By experiment, one obtains for Cd5(PO4)3Cl (apatite, P63/m, 42 atoms per cell) a volume of the unit cell of 526 Å³.
By experiment, one obtains for BaAl4 (body-centred tetragonal BaAl4 type, I4/mmm, 10 atoms per cell) a volume of the unit cell of 235 Å³.
By experiment, one obtains for V2O3 (D5_1 type (corundum), R-3c, hexagonal axes, 30 atoms per cell) a volume of the unit cell of 295 Å³.
Measurements on TlGaSe2 (I4/mcm, Z = 4) yield a volume of the unit cell of 416 Å³.
Measurements on Sc3OsC4 (C2/m, Z = 4, 293 K, diffraction) yield a volume of the unit cell of 369 Å³.
Measurements on Np3Tl (Pm-3m, 4 atoms per cell, diffraction) yield a volume of the unit cell of 105 Å³.
Measurements on PuOI (PbFCl type, P4/nmm, 6 atoms per cell) yield a volume of the unit cell of 149 Å³.
Measurements on UPb3 (Pm-3m, Z = 1) yield a volume of the unit cell of 110 Å³.
Measurements on LaMgRh (Pnma, 24 atoms per cell, diffraction) yield a volume of the unit cell of 543 Å³.
Measurements on CoF2 (P42/mnm, Z = 2, diffraction) yield a volume of the unit cell of 70 Å³.
Measurements on Na3Al2(LiF4)3 (cryolithionite, Ia-3d, Z = 8) yield a volume of the unit cell of 1770 Å³.
Measurements on PbGeTeO6 (trigonal layered, ordered Ge/Te octahedra, P312, Z = 1, powder X-ray diffraction) yield a volume of the unit cell of 122 Å³.
By experiment, one obtains for MgO (Fm-3m, Z = 4, 296 K, diffraction) a volume of the unit cell of 75 Å³.
Measurements on BaNi2As2 (ThCr2Si2 type, I4/mmm, 10 atoms per cell, single crystal, 200 K, single-crystal neutron diffraction) yield a volume of the unit cell of 200 Å³.
By experiment, one obtains for Tl2B4O7 (P-1, Z = 6, diffraction) a volume of the unit cell of 1040 Å³.
Measurements on HoP5O14 (Pnma, 80 atoms per cell, diffraction) yield a volume of the unit cell of 990 Å³.
By experiment, one obtains for CsYbP2O7 (P21/c, Z = 4, diffraction) a volume of the unit cell of 713 Å³.
Measurements on ZnGa2S4 (defect chalcopyrite, I-4, 14 atoms per cell, 298 K, structure assignment uncertain) yield a volume of the unit cell of 290 Å³.
Measurements on YTc2 (P63/mmc, Z = 4, diffraction) yield a volume of the unit cell of 221 Å³.
Measurements on Cs2NaInCl6 (cubic double perovskite, Fm-3m, 40 atoms per cell, 300 K, powder X-ray diffraction refinement) yield a volume of the unit cell of 1170 Å³.
By experiment, one obtains for BaWO4 (tetragonal, I41/a, 24 atoms per cell) a volume of the unit cell of 404 Å³.
By experiment, one obtains for Tc (hcp, P63/mmc, 2 atoms per cell) a volume of the unit cell of 29 Å³.
By experiment, one obtains for LaTiAgO4 (P4/nmm, Z = 2, diffraction) a volume of the unit cell of 186 Å³.
By experiment, one obtains for CaWO4 (scheelite, I41/a, 24 atoms per cell) a volume of the unit cell of 314 Å³.